First-principles data

We ran RPBE on MgZnO2 (P3m1) (+0.75% biaxial strain in the (0001) plane) and found that its theoretical band gap is 1.91 eV. In experiments on MgZnO2 (alloy, P63mc), the band gap is 4.5 eV (film).

When a sheet of Sc2SeTe2 (R3m) (2 layers) is calculated with PBE+D3(BJ), the cleavage energy is 0.41 J/m2.